DFT results

C9H16N3O2P (space group P21)
functional: r²SCAN+rVV10
carbon 2p occupation number per atom: 2.8
normalized first moment of the occupied C 2p projected density of states about the VBM: -5.70 eV
hydrogen 1s occupation number per atom: 0.6
normalized first moment of the occupied H 1s projected density of states about the VBM: -5.56 eV
phosphorus 3p occupation number per atom: 2.8
normalized first moment of the occupied P 3p projected density of states about the VBM: -2.36 eV

Y₆Au₅Sn (space group Cmmm, no. 65)
functional: r2SCAN
average QTAIM charge of Y: 1.71 e
average QTAIM charge of Au: -1.76 e
average QTAIM charge of Sn: -1.47 e

Y₂GaAl (space group Fm3̄m, no. 225)
functional: r2SCAN
average QTAIM charge of Y: 1.38 e
average QTAIM charge of Ga: -1.40 e
average QTAIM charge of Al: -1.37 e

Ba₂Sc₃GaO₈ (space group P3, no. 143)
functional: HSE06
calculated density: 3.911 g/cm^3
average nearest-neighbor distance: 2.011 Å
a: 5.624 Å
unit-cell parameter c: 9.412 Å
mean distance d_avg of the 4 nearest atoms from the Sc site: 1.956 Å

Ba₃O₂S (space group P3̄m1, no. 164)
functional: B1WC
theoretical min. direct gap: 3.101 eV

amorphous Si₀.₉₁Ba₀.₀₉Ox
functional: r²SCAN+rVV10
remark: a learned potential made the glass
κ_min (Cahill-Pohl, 300 K): 0.94 W m-1 K-1
high-temperature k_min from the Cahill model: 1.0 W m-1 K-1
longitudinal sound velocity vl: 5.21 km s⁻¹
transverse sound velocity vt: 3.09 km s⁻¹

Ti₂NbGe₆ (space group C222, no. 21)
functional: r2SCAN
imaginary part of the interband dielectric function at 0.5 eV: 42
imaginary part of the interband dielectric function at 0.75 eV: 34
imaginary part of the interband dielectric function at 1 eV: 30
imaginary part of the interband dielectric function at 1.25 eV: 26
imaginary part of the interband dielectric function at 1.5 eV: 29
imaginary part of the interband dielectric function at 2 eV: 28

Li₂RhPtCd₂In₂ (space group P4̄m2, no. 115)
functional: r2SCAN
theoretical energy gap: 0.00 eV

C₁₃H₁₄N₂O₃S (space group P1̄, no. 2)
functional: HSE06
theoretical energy gap: 3.32 eV

cubic ZrOS, S interstitial
functional: HSE06
charge-state transition level (+2/0) referenced to the VBM: 0.73 eV
charge-state transition level (+2/0) under the CBM: 2.81 eV
charge-state transition level (0/-2) referenced to the VBM: 2.95 eV
charge-state transition level (0/-2) under the CBM: 0.59 eV

PtAu₂In₂Bi₂ (space group C2/m, no. 12)
functional: r²SCAN+rVV10
bare conduction-electron plasma energy Ep: 5.15 eV
lowest bare plasma energy over all polarisations: 4.24 eV
energy of the lowest-lying plasmon: 10.44 eV
localised surface plasmon Q factor (−ε1/ε2) for 633 nm light: 0.41
total solar absorptance of an opaque surface: 31 %
luminous transmittance T_lum for a 10 nm thin film: 17 %

CsTl2NbS4 (space group I-42m)
functional: HSE06
theoretical energy gap: 3.17 eV

SrNiRhGe₂ (space group P4/nmm, no. 129)
functional: r2SCAN
Sr 4d projected DOS at the Fermi level (states/eV per Sr atom): 0.35
Rh 4d projected DOS at the Fermi level (states/eV per Rh atom): 0.26
Ni 3d projected DOS at the Fermi level (states/eV per Ni atom): 0.54
Ge 4s projected DOS at the Fermi level (states/eV per Ge atom): 0.038
Ge 4p projected DOS at the Fermi level (states/eV per Ge atom): 0.35

wurtzite InAs (space group P63mc), temperature: 300, grain: 50
functional: Boltzmann equation in r²SCAN+rVV10
κl,avg (300 K, phonon BTE, r2SCAN): 24.52 W m-1 K-1
lattice thermal conductivity along the least conductive direction at 300 K (BTE, r2SCAN): 24.15 W m-1 K-1
ratio of κL in the most conductive direction to that in the least conductive at 300 K (Boltzmann transport, r²SCAN): 1.05
⟨Γ/ω⟩ (phonon BTE, r2SCAN, 300 K): 1.03 %
wave-like tunneling fraction of the lattice thermal conductivity at 300 K from the Boltzmann transport equation with r2SCAN: 0.21 %
direction-averaged lattice thermal conductivity κL for 50 nm grains at 300 K from dispersion-corrected r2SCAN: 5.6 W m-1 K-1
experimental value: InAs (P63mc): thermal conductivity 14 W/(m K) (nanostructure, 70 nm, along c, 295 K, 3-omega on suspended single nanowires)

Mn₈BC₃ (space group P422, no. 89)
functional: r2SCAN
calculated density: 8.017 g/cm^3
average nearest-neighbor distance: 2.072 Å
a: 4.806 Å
unit-cell parameter c: 4.362 Å
mean interatomic distance between boron and its 10 nearest neighbouring atoms: 2.125 Å
mean interatomic distance between carbon and its 10 nearest neighbouring atoms: 2.100 Å

Ti3Ni3N (space group Fd-3m)
functional: r2SCAN
shortest Ti–N distance: 2.07 Å
smallest nickel–nickel separation d_min: 2.37 Å